Computed values

* chalcopyrite BeGeP₂, p-type conduction: HSE06 + SOC Seebeck coefficient at 300 K (doping 1e+18 per cm³) 486 μV/K, Seebeck coefficient at 300 K (doping 1e+19 per cm³) 296 μV/K, Seebeck coefficient at 300 K (doping 1e+20 per cm³) 140 μV/K, Seebeck coefficient at 300 K (doping 1e+21 per cm³) 39 μV/K
* ZrTaSn (P4/nmm, #129): r2SCAN colour CIELAB (L*) 77, colour CIELAB (a*) -3, colour CIELAB (b*) 3, colour CIELAB (C*) 4
* non-crystalline SiS (atomic ratio Si:S = 24:76): r2SCAN+rVV10 (remark: a learned potential made the glass) density 1.87 g/cm³
* Co₃NiCu₂ (P4mm, #99), under biaxial strain of +1% in the (001) plane: PET-OMat-S (machine-learned potential) energy relative to the unstrained cell 1.331 meV/atom, mean in-plane stress, positive in tension 1.867 GPa
* La3Zn3Ge2SbO14 (P321): r2SCAN electrons per atom (filled shells, Ge 4s) 0.5, band centre from the valence band top (filled shells, Ge 4s) -6.96 eV, electrons per atom (filled shells, Ge 4p) 1.0, band centre from the valence band top (filled shells, Ge 4p) -4.08 eV, electrons per atom (filled shells, Sb 5s) 0.7, band centre from the valence band top (filled shells, Sb 5s) -7.50 eV
* Mg₂Ir₅ZnP₂ (P4/mbm, #127): r2SCAN interband ε2 (3 eV) 11, interband ε2 (5 eV) 8.3
* Pd₄CoNiIn₆ (I4/mmm, #139): HSE06 formation energy -0.5 eV per atom
* Ni₃Pt₅Si₄ (C2, #5): HSE06 (remark: doubtful: it includes the strain energy of another functional's geometry) formation energy -0.7 eV per atom
* Sr₄MnRuO₈ (P4/mmm, #123): r2SCAN+U elastic constant (C11) 260 GPa, elastic constant (C12) 73.5 GPa, elastic constant (C13) 78.6 GPa, elastic constant (C33) 248 GPa, elastic constant (C44) 67.4 GPa, elastic constant (C66) 75.0 GPa
* BaMnSiSe4 (P21/m): r2SCAN+rVV10 bulk modulus 35 GPa
* Ti₄TaRu (C2/m, #12): TM (remark: doubtful: it includes the strain energy of another functional's geometry) formation energy -0.2 eV per atom
* terbium monobromide (TbBr) (R3̄m, #166): r2SCAN+rVV10 (remark: 4f levels left out) exfoliation energy 14.8 meV/Å², exfoliation energy 46 meV/atom, layer states at Fermi level 0.51 per eV per atom, layer work function 4.08 eV, layer net moment without 4f moments 0.84 μB per formula unit
* Pd6Ge2S (P-62m), (10-10) surface, 12.0 Å film: r2SCAN+SOC work function 4.7 eV
* trigonal barium disilicide (P3̄m1, #164), uniaxially strained by -2.4% along [112̄0], zero transverse strain: r2SCAN phonon-limited resistivity at 300 K 30 μΩ cm
* Ti₆IrBi (Pm3̄, #200): r2SCAN bulk modulus 139 GPa
* NaInSn₃Ge₂ (C2, #5): r2SCAN density 5.13 g/cm³, energy above competing phases 69 meV/atom, cohesive energy 3.06 eV/atom
* ZnGeSe₃ (R3̄, #148): N12-SX calculated smallest direct gap 0.844 eV
* K₂MnCr₂Te₆ (C2/m, #12): r2SCAN+rVV10 states at the Fermi level per eV per atom of its element (Mn 3d) 0.30, states at the Fermi level per eV per atom of its element (Cr 3d) 0.094, states at the Fermi level per eV per atom of its element (Te 5s) 0.008, states at the Fermi level per eV per atom of its element (Te 5p) 0.27
* TaAl₁₄ (P4₂/mnm, #136): r2SCAN formation energy 0.0 eV per atom
* brownmillerite-type Ca₂MnAlO₅: r2SCAN volume 12 Å³ per atom; vs experimental value: volume = 11.87 Å³/atom (diffraction)
* Ba₂ZrOSe₃ (Immm, #71): r2SCAN+rVV10 quadrupole coupling size (Zr) 94.6 MHz, highest NQR line (Zr) 28.4 MHz, field gradient Vzz (O) -2.29 ×10²¹ V/m², field gradient's asymmetry (O) 0.27, quadrupole coupling size (O) 1.42 MHz, highest NQR line (O) 0.419 MHz
* potassium nitrite (KNO₂) (Cm, #8), conduction-band electrons: r2SCAN + SOC (remark: The electrons are so heavy that they may hop rather than move in bands, which the calculation assumes) highest power factor over relaxation time (300 K) 12 ×10¹⁰ W/(m K² s), highest power factor over relaxation time (600 K) 11 ×10¹⁰ W/(m K² s), highest power factor over relaxation time (900 K) 8.9 ×10¹⁰ W/(m K² s)
* AgInTeSe (Cc), holes: HSE06 + SOC highest power factor over relaxation time (with a coefficient of at least 100 microvolt per K, 300 K) 5.2 ×10¹⁰ W/(m K² s), highest power factor over relaxation time (with a coefficient of at least 100 microvolt per K, 600 K) 18 ×10¹⁰ W/(m K² s)
* La₇Y (Fm3̄m, #225): r2SCAN shear modulus 12.7 GPa, Young's modulus 32.6 GPa, Poisson ratio 0.28, density 6.02 g/cm³, hydrostatic bulk modulus 25.0 GPa, universal anisotropy index 0.69